DFT results

compound	space group	theory	theoretical band gap [eV]	measured
C16H13FN2O6	P21	DFT-HSE06	4.5	-
HfCr$_3$Al$_2$C$_2$	P3m1	TM	0.0	-
Ca$_4$N$_2$S	Pnma	r2SCAN+rVV10	2.4	-
cubic SiP$_2$	-	DFT-r2SCAN	0.0	SiP2 (Pnma): optical gap 2.06 eV (5.5 K, A-exciton photoluminescence)